When C30H16N9 (space group P-1) (at 1 GPa) is calculated with HSE06+D3(BJ), the mean atomic volume is 10.5 Å3/atom. In experiments on C30H16N9 (P-1) at ambient pressure, the volume is 11.43 Å³/atom (100 K, diffraction).